With r2SCAN meta-GGA, we obtain for tetragonal LaSc2Al3 in #123 (remark: metallic, and in good metals electrons carry most of the heat) a ratio of bulk to shear moduli (K/G) of 1.73, a P-wave velocity V_P of 5.54 km s⁻¹, a transverse acoustic velocity of 3.16 km s⁻¹, an average acoustic velocity of 3.52 km s⁻¹, a θ_Debye of 375 K and a lower limit of lattice thermal conductivity of 0.85 W m⁻¹ K⁻¹.
Calculations on the (001) surface of RhPt2Pd8 in C2/m (5.9 Å film) with BLYP (remark: doubtful: it includes the strain energy of another functional's geometry) yield a surface energy of 1.31 J/m2.
Calculations on tetragonal Sc2AsBi in #123 with DFT (PBEsol) yield a θ_D from elastic constants of 294.0 K.
Calculations on CdPdBr5 in C2/c with r2SCAN+rVV10 yield a first-neighbor distance r(Pd–Br) of 2.46 Å and a first-neighbor distance r(Cd–Br) of 2.69 Å.
Calculations on RhPt in R-3m with r2SCAN meta-GGA yield a density of states at the Fermi energy of 1.58 per eV per atom.
Calculations on hole transport in rhombohedral CaAl2Sb2O7 in #155 with HSE06+SOC yield a thermopower S with 1e+18 carriers/cm³ at 900 K of 744 μV K⁻¹, a thermopower S with 1e+19 carriers/cm³ at 900 K of 546 μV K⁻¹, a thermopower S with 1e+20 carriers/cm³ at 900 K of 350 μV K⁻¹ and a thermopower S with 1e+21 carriers/cm³ at 900 K of 169 μV K⁻¹.
Calculations on cubic Cr2Ir in #227 (biaxial ε_∥ = +1%, (001) plane) with r2SCAN meta-GGA yield a theoretical density of 13.35 g cm⁻³, a mean nearest-neighbour (NN) spacing of 2.475 Å, a shortest Ir–neighbor distance in the first coordination shell of 2.734 Å, a maximum first-shell Ir–neighbour separation r_max of 2.882 Å and a strain perpendicular to the (001) plane of -0.888 %.
With r2SCAN+rVV10, we obtain for hexagonal boron nitride a shear modulus of 100 GPa and a Young's modulus of 245 GPa. When it is measured, the Young's modulus is 33.9 GPa (hexagonal, ceramic, 296 K, hot-pressed, anisotropic, perpendicular direction). When BN (cubic, F-43m) is measured, the shear modulus is 405 GPa (polycrystal, 298 K, binderless sintered, grain size 2-12 um).
With r2SCAN+rVV10, we obtain for amorphous SnO2-Ga2O3-In2O3-ZnO (16.7 mol% Ga2O3, 12.3 mol% ZnO and 6.8 mol% In2O3, balance SnO2) (remark: a learned potential made the glass) a mass per unit volume of 6.25 g cm⁻³.
With r2SCAN meta-GGA, we obtain for rhombohedral Sc4Pd3 in #166 an enthalpy of formation of -0.77 eV atom⁻¹.
Calculations on tetragonal NbRu3 in #139 with r2SCAN meta-GGA yield a density of states at the Fermi energy of 0.95 per eV per atom.
Calculations on a (0 0 1) slab of monoclinic beryllium diphosphide (BeP2) in #14 (slab thickness = 3.4 Å) with DFT (PBEsol) yield a surface energy of 0.92 J/m2.
Calculations on orthorhombic potassium silver carbonate (KAgCO3) in #54 with r2SCAN meta-GGA yield an average volume per atom of 14.3 Å3/atom. In the lab, KAgCO3 (Ibca) shows a volume of 14.58 Å³/atom (293 K, diffraction).
With r2SCAN+rVV10 shifted to the HSE06 gap, we obtain for monoclinic C14H13IN2O5 in #9 a direct absorption onset at α = 1 μm⁻¹ of 4.05 eV, a computed absorption onset relative to the band gap of 0.03 eV, a direct absorption onset at α = 10 μm⁻¹ of 4.48 eV, a coefficient of direct absorption for 589 nm light of 0.00 per μm and a η_max of an ideal 0.5 μm thick solar cell (direct transitions only) of 0.0 %.
Calculations on orthorhombic KMnPO4·H2O in #31 with r2SCAN+U yield an enthalpy of formation of -2.08 eV atom⁻¹.
Calculations on tetragonal Mn2RuZnN in #123 with r2SCAN meta-GGA yield an average net Bader charge per Mn atom of 0.81 e, an average net Bader charge per Ru atom of -0.10 e, an average net Bader charge per Zn atom of -0.03 e and an average net Bader charge per N atom of -1.48 e.